Calculated properties

1. AgCrHfS4 (space group P2/m), +1.6% uniaxial strain along [100]: GGA-PBEsol largest atomic spin magnetic moment 2.779 Bohr magnetons, energy relative to the unstrained structure 1.476 meV per atom, uniaxial normal stress (compression negative) 1.587 GPa
2. LaBiFe₂O₆ (space group R3), +2% biaxial strain in the (0001) plane, other dimensions held: LDA largest atomic spin magnetic moment 3.891 Bohr magnetons
3. Ce4Se3O4 (space group Amm2): GGA-PBEsol largest atomic spin magnetic moment 0.653 Bohr magnetons
4. CaNi2SiO6 (space group Cc): r²SCAN largest atomic spin magnetic moment 1.720 Bohr magnetons
5. CuAgCr₂Ti₂S₈ (space group Imm2): GGA-PBEsol largest atomic spin magnetic moment 2.702 Bohr magnetons, enthalpy of mixing ΔH_mix from the Imma end members CuCrTiS₄ and AgCrTiS₄ 4.728 meV per atom
6. WCrO₄ (space group Cmmm): GGA-PBE largest atomic spin magnetic moment 2.672 Bohr magnetons
7. CdMnSSe (space group Cm): GGA-PBEsol largest atomic spin magnetic moment 4.100 Bohr magnetons
8. PbFe2TiO6 (space group R3), +0.5% biaxial strain in the (0001) plane: GGA-PBEsol largest atomic spin magnetic moment 3.640 Bohr magnetons, energy relative to the unstrained structure 0.370 meV per atom, mean in-plane stress σ∥ (positive = tensile) 1.436 GPa
9. silica (SiO₂) (space group P6₃22), Al_Si center, 1 in 12: GGA-PBEsol (remark: doubtful: the cell's symmetry or starting geometry may have kept it from a lower structure) largest atomic spin magnetic moment 0.144 Bohr magnetons
10. inverse Heusler Mn₂CoAl(110) surface, 6.0 Å film: GGA-PBEsol (remark: doubtful) largest atomic spin magnetic moment 3.162 Bohr magnetons
11. Ge3Si3N8 (space group P-6), C substituting for N (next to 3 Si), 1 in 16: mBJ largest atomic spin magnetic moment 0.420 Bohr magnetons
12. SbFeO₂F₂ (space group C2/c), -1% biaxial strain in the (100) plane: r²SCAN largest atomic spin magnetic moment 4.160 Bohr magnetons, energy relative to the unstrained structure 1.603 meV per atom, mean in-plane stress σ∥ (positive = tensile) -1.508 GPa
13. CdMnSe₂ (space group Cm), +1.5% uniaxial strain along [001]: r²SCAN largest atomic spin magnetic moment 4.231 Bohr magnetons
14. potassium hexafluorocobaltate(III) (K₃CoF₆) (space group Fm3̄m), +4.5% biaxial strain in the (001) plane: GGA-PBE largest atomic spin magnetic moment 3.116 Bohr magnetons
15. CuMnO2 (space group P-1): LDA+U largest atomic spin magnetic moment 3.735 Bohr magnetons [experimental value: ordered moment 3.05 μB (triclinic, magnetically ordered, powder, for Mn, earlier neutron diffraction)]
16. Pt3V4O13 (space group R3m): r²SCAN largest atomic spin magnetic moment 1.530 Bohr magnetons